C14H14Cl2ZnN2O (P-1) by mTASK → calculated E_g (direct) 2.720 eV
MgCd3SSe3 (P3m1), -3% biaxial strain in the (0001) plane by r²SCANh → calculated E_g (direct) 1.990 eV
AgAlS2 (P-4m2), P = 1.5 GPa by LDA → calculated E_g (direct) 1.495 eV; vs lab value: AgAlS2 (I-42d) at ambient pressure: band gap = 3.19 eV (single crystal, 300 K, thermoreflectance)
Zr2I5Cl (Amm2) by B3LYP → calculated E_g (direct) 1.180 eV